Simulation summary

Compound; Space group; System; Theory; Remark; Result; lab value
Pr2(HPO3)3·H2O; P21/c, monoclinic; calcium-for-praseodymium substitution (CaPr), on the 4e position, fractional coordinates 0.09, 0.21, 0.46; r2SCAN with HSE06 band edges; further charges may be stable; "zero-phonon line (ZPL) for electron capture at q = 0 5.66 eV; reorganisation energy λ for electron capture by a centre of charge 0 1.33 eV; average vibrational quantum for electron capture by a centre of charge 0 67 meV; lower limit on the Huang–Rhys factor for electron capture by a center of charge 0 19.8; classical barrier height Eb for radiationless electron capture at defect charge 0 3.51 eV; emission peak energy for radiative electron capture in charge state 0 4.33 eV"; -
CuAu-I ordered InGaAs2; -; vacancy-silicon pair (VIn–SiIn), ordered alloy; HSE06; another spin is within 0.1 eV; total magnetization for charge state q = 0 2 μB; -
orthorhombic WTe2; -; -; r2SCAN0; -; calculated bandgap energy 0.00 eV; WTe2 (6-layer polytype, Pmn21): band gap = 0.03 eV (film, doped, 2 layers, 10 K, ARPES)
MgI2(0001)/SrZn2As2(0001) heterostructure; -; -; r2SCAN+rVV10 with HSE06 band edges; -; "barrier height for holes going from MgI2 to SrZn2As2 -2.96 eV; barrier height for electrons going from SrZn2As2 to MgI2 0.0866 eV"; -
alpha-quartz SiO2; -; magnesium-carbon pair (MgSi–CO); r2SCAN; C_O–Mg_Si(-4) may not be converged; Eb ((C_O-Mg_Si)^-4 from C_O^-2 + Mg_Si^-2, isolated defects minus complex) -3.87 eV; -
(041)-oriented GdHgCd2 surface; Cmcm, orthorhombic; -; r2SCAN; -; E_surf 0.84 J/m2; -
NdMoO4Br; P-1, triclinic; -; r2SCAN; -; "elastic constant C45 -0.6 GPa; elastic constant C46 0.7 GPa; elastic constant C56 1.4 GPa"; -
Zn3SeS2; Cc, monoclinic; -; r2SCAN; signs depend on the cell's orientation; "r33 Pockels coefficient 2.31 pm/V; r11 Pockels coefficient -1.62 pm/V; r62 Pockels coefficient 1.61 pm/V; r21 Pockels coefficient 1.61 pm/V; r42 Pockels coefficient -1.16 pm/V; r51 Pockels coefficient -1.15 pm/V"; -
Nb3Ta2Mo2; R-3m; on the lattice of Nb3Ru2Mo2; r2SCAN; -; "C33 362.5 GPa; C44 95.26 GPa; ν (Hill average) 0.391; longitudinal acoustic velocity (polycrystalline average) 5.431 km s⁻¹; isotropic aggregate VS 2.295 km s⁻¹; Debye characteristic temperature from elastic data 307.2 K"; -
Fe2Al3Ga; C2, monoclinic; under biaxial strain of +1% in the (001) plane; r2SCAN; -; "length of lattice vector a 4.629 Å; b 7.812 Å; unit-cell parameter c 4.812 Å; theoretical density 5.696 g cm⁻³; average nearest-neighbor distance 2.480 Å; d_min(Ga–first shell) 2.491 Å"; -
BaAl2Si3O4N4; Cmc21; electrons; HSE06 + spin-orbit coupling; -; "Seebeck coefficient at 600 K and a carrier concentration of 1e+18 cm⁻³ -510 uV/K; Seebeck coefficient at 600 K and a carrier concentration of 1e+19 cm⁻³ -314 uV/K; Seebeck coefficient at 600 K and a carrier concentration of 1e+20 cm⁻³ -137 uV/K"; -
(101)-oriented ZrVGe surface; I4/mmm, tetragonal; terminated by a half layer of V over Zr; r2SCAN; -; work function φ 3.33 eV; -
(0001)-oriented CaZnSi surface; P63/mmc, hexagonal; -; r2SCAN; -; E_surf 1.04 J/m2; -
Ba4Sr3Au; P4/mmm, tetragonal; -; r2SCAN; -; "shortest Ba–Au bond length 3.47 Å; dNN(Ba–Ba) 3.72 Å; dNN(Sr–Sr) 4.15 Å"; -
FeNi4Cu; Pmmm; -; r2SCAN; -; enthalpy of formation 0.00 eV atom⁻¹; -
Co8Sn; I4/mmm, tetragonal; -; r2SCAN; -; calculated bandgap energy 0.00 eV; -
PrRh3C; Pm-3m; electrons; r2SCAN + spin-orbit coupling; The undoped crystal's own electrons and holes change the coefficient by 10 μV/K or more up to 10²¹ per cm³ at 300 K, up to 10²¹ at 600 K and up to 10²¹ at 900 K, and the second set's often at heavier doping and lower temperature too. Those values hang on the overlap, and on giving electrons and holes the same relaxation time. r2SCAN can close a real gap. In the DFT code and without spin-orbit coupling, HSE06 gives these bands no gap; "Seebeck coefficient at 600 K and a carrier concentration of 1e+18 cm⁻³ -11 uV/K; Seebeck coefficient at 600 K and a carrier concentration of 1e+19 cm⁻³ -11 uV/K; Seebeck coefficient at 600 K and a carrier concentration of 1e+20 cm⁻³ -12 uV/K; Seebeck coefficient at 600 K and a carrier concentration of 1e+21 cm⁻³ -13 uV/K"; -
Sr2CaPt4Ge3; P-4m2, tetragonal; -; r2SCAN; -; volume 20.9 Å^3/atom; -
Sc2RuFe; P4/mmm, tetragonal; -; HSE06; -; total magnetic moment per atom 0.55 μ_B/atom; -
TlFeBr3; Pnma, orthorhombic; -; r2SCAN+U+rVV10; -; "electron DOS effective mass 3.0 m0; effective density of states for electrons at room temperature 1.3e+20 cm^-3; energy offset of the next same-spin conduction band 0.00 eV; effective mass of holes 1.3 m0; hole density-of-states effective mass 1.6 m0; Nv at room temperature 5.2e+19 cm^-3"; -
ZrNbCAs; P63mc, hexagonal; -; PBEsol; -; energy difference ΔE with respect to the P-3m1 arrangement having 10% dissimilar-atom pairs -1.881 meV atom⁻¹; -
Pd(001) on SrO(001) (rock salt structure); -; -; r2SCAN+rVV10; this method failed a lab check: a work of adhesion's change between two substrates; "work of separation 1.16 J/m2; W_adh (upper limit 2 × metal surface energy) 1.16 J/m2; Young's contact angle 117 deg"; -
amorphous Zr32Ta27Al26Hf15 oxide; -; -; r2SCAN+rVV10; "a learned potential made the glass; this method failed its lab check; its conductivities tend to be low"; "κAF at 100 K 0.404 W/m·K; κAF at 150 K 0.576 W/m·K; κAF at 200 K 0.707 W/m·K; κAF at 250 K 0.804 W/m·K; κAF at 400 K 0.966 W/m·K; κAF at 500 K 1.02 W/m·K"; -
Si0.75Ge0.15625Sn0.09375/Si0.46875Ge0.53125 on Si0.75Ge0.25(110); -; -; HSE06 + spin-orbit coupling; -; "barrier height for electrons going from Si0.75Ge0.15625Sn0.09375 to Si0.46875Ge0.53125 0.213 eV; barrier height for holes going from Si0.75Ge0.15625Sn0.09375 to Si0.46875Ge0.53125 0.000 eV; calculated band gap Eg of Si0.75Ge0.15625Sn0.09375 0.622 eV; calculated band gap Eg of Si0.46875Ge0.53125 0.836 eV"; -
BaGaAl; C2, monoclinic; -; r2SCAN; -; "CIELAB lightness L* 75; color coordinate a* 0.00; CIELAB b* (+ yellow, − blue) -3; chroma C* 3"; -
2H-WSe2; -; -; r2SCAN+rVV10; -; "energy above the ground-state hull 0.0 meV atom⁻¹; E_coh per atom 5.21 eV atom⁻¹; theoretical density 9.15 g cm⁻³; energy of formation including the spin-orbit interaction -0.590 eV atom⁻¹"; cohesive energy = 5.13 eV per atom (heats of formation), density = 9.2 g/cm³, formation enthalpy = -0.64 eV per atom (at 298 K)
β-YbAlB4; -; -; r2SCAN; -; "mean atoms-in-molecules (AIM) basin volume for Yb 12.8 Å^3; mean atoms-in-molecules (AIM) basin volume for Al 4.5 Å^3; mean atoms-in-molecules (AIM) basin volume for B 10.5 Å^3"; -
V2WMo; Fm-3m, cubic; -; r2SCAN; -; bulk elastic modulus 248 GPa; -
BaSn2F11; Cmmm; -; r2SCAN; -; "elastic constant C44 22.8 GPa; elastic constant C55 13.6 GPa; elastic constant C66 22.8 GPa"; -
R-3m LiCoO2(0001) on I-42d CuAlSe2(103); -; -; r2SCAN+rVV10; -; "work of separation 0.653 J/m2; minimum atom–atom distance between film and substrate 1.88 Å; interfacial dipole energy -1.97 eV"; -
K2Cd2OSe2; C2/m, monoclinic; -; r2SCAN+rVV10 shifted to the HSE06 gap; -; "calculated absorption threshold measured from the band-gap energy 0.07 eV; E_onset (direct absorption, α = 10/μm) 3.40 eV; α_dir(589 nm) 0.00 per μm; theoretical maximum power conversion efficiency of a 0.5 μm thick solar cell from direct absorption 13.1 %"; -
CuAlS2(110) grown on Si3Ge(112) [diamond structure (110)]; -; -; r2SCAN+rVV10; -; "work of separation 1.90 J/m2; minimum atom–atom distance between film and substrate 2.25 Å; interfacial dipole energy -0.202 eV"; -